Measured properties

| formula | unit cell volume [Å³], measured |
|---|---|
| Cu3Pd (L1_2 (AuCu3 type), Pm-3m, 4 atoms per cell, composition approximate) | 51 |
| Nb4GaS8 (F-43m, 52 atoms per cell, 293 K, diffraction) | 996 |